The first ionization energy is 589 kJ/mol for thallium, 716 kJ/mol for lead, 703 kJ/mol for bismuth, 812 kJ/mol for polonium, 899 kJ/mol for astatine, 1037 kJ/mol for radon, 393 kJ/mol for francium, 509 kJ/mol for radium, 519 kJ/mol for actinium and 609 kJ/mol for thorium.